First-principles data

monoclinic Mn3O5F in C2/m by r2SCAN+U → formation energy -1.98 eV/atom
tetragonal Au2SrGe2 in I4/mmm by r²SCAN → formation energy -0.51 eV/atom
hexagonal Ta8Ti8CsC8P4Se8 in P-6m2 by r²SCAN → formation energy -1.05 eV/atom
monoclinic CH8N3O4PS in C2/c by r2SCAN+rVV10 → formation energy -0.83 eV/atom
orthorhombic InCd2LiTe2Se2 in Fmm2 by optB88-vdW → formation energy -0.68 eV/atom
monoclinic calcium dialuminate in C2/c by PBE+D3 → formation energy -3.07 eV/atom; vs measured: formation enthalpy = -4026 kJ/mol (298 K, Barin's thermochemical tables)
trigonal AlInSb2 in P3m1 by GGA-PBEsol → formation energy -0.07 eV/atom
Nd14Bi6O15 in Amm2 by r2SCAN+rVV10 → formation energy -2.96 eV/atom